## Ti2CrPtN (P4/mmm)
r2SCAN + SOC results
orbital moments (spins along b, Cr): -0.017 μB

## C20H18CdN2O10 (P-1)
r2SCAN + SOC results
valence spin splitting: 0.00 meV
valence spin splitting coefficient α: 0.00 eV Å
conduction spin splitting: 0.00 meV
conduction spin splitting coefficient α: 0.00 eV Å

## Ba4Sr2Ca3 (P-1)
r²SCAN results
formation energy: -0.03 eV/atom

## Ru6TaHf5 (Immm)
HSE12s results
density of states within about 0.4 eV of the Fermi level: 0.265 states/eV per atom

## Sn3HgCs2S8 (P212121), r2SCAN+rVV10 optimized structure
LC-ωPBE results
calculated least direct gap: 7.49 eV
expt.: band gap = 2.72 eV (orthorhombic)

## C10H8BrNO3 (P21)
HSE results
calculated band gap: 3.77 eV

## Zn5Sc6Si (Cmmm)
r²SCAN results
formation energy: -0.46 eV/atom

## Ba2(NO3)(OH)3 (P-62m)
r²SCAN results
energy above hull: 0.0 meV/atom
cohesive energy: 4.41 eV/atom
density: 4.05 g/cm³

## AlAuMg (Pnma)
r²SCAN results
colour CIELAB (L*): 83
colour CIELAB (a*): 4
colour CIELAB (b*): 2
colour CIELAB (C*): 4

## Ta2CN (P-3m1)
GGA-PBEsol results
volume: 10.7 Å³/atom

## AlSbSe3 (C2/m)
MACE-MPA-0+D3(BJ) (machine-learned potential) results
remark: without LO-TO splitting
highest zone-center phonon: 336 cm-1

## UPb2CaO6 (P21/c), n-type carriers
HSE06 + SOC results
remark: The electrons are so heavy that they may hop rather than move in bands, which the calculation assumes
Seebeck coefficient at 900 K (doping 1e+18 per cm³): -817 μV/K
Seebeck coefficient at 900 K (doping 1e+19 per cm³): -618 μV/K
Seebeck coefficient at 900 K (doping 1e+20 per cm³): -420 μV/K
Seebeck coefficient at 900 K (doping 1e+21 per cm³): -217 μV/K

## Na3As-type sodium phosphide, p-type carriers
r2SCAN + SOC results
remark: The undoped crystal's own electrons and holes change the coefficient by 10 μV/K or more up to 10¹⁸ per cm³ at 900 K, and the second set's often at heavier doping and lower temperature too. Those values hang on the gap, and on giving electrons and holes the same relaxation time. r2SCAN usually makes a gap too narrow. HSE06 gives these bands a gap of 1.08 eV
Seebeck coefficient at 600 K (doping 1e+18 per cm³): 780 μV/K
Seebeck coefficient at 600 K (doping 1e+19 per cm³): 582 μV/K
Seebeck coefficient at 600 K (doping 1e+20 per cm³): 384 μV/K
Seebeck coefficient at 600 K (doping 1e+21 per cm³): 194 μV/K

## Au4Ba3 (Immm)
r²SCAN results
elastic constant (C44): 15.5 GPa
elastic constant (C55): 12.0 GPa
elastic constant (C66): 22.3 GPa

## La4C2S (R-3m)
r2SCAN+rVV10 results
field gradient Vzz (C): 0.24 ×10²¹ V/m²
field gradient's asymmetry (C): 0.00
field gradient Vzz (S): 0.85 ×10²¹ V/m²
field gradient's asymmetry (S): 0.00
quadrupole coupling size (S): 1.43 MHz
highest NQR line (S): 0.714 MHz

## cadmium tetraphosphide (P21/c), using the r²SCAN-relaxed structure
TASK results
calculated least direct gap: 1.17 eV
expt.: band gap = 0.91 eV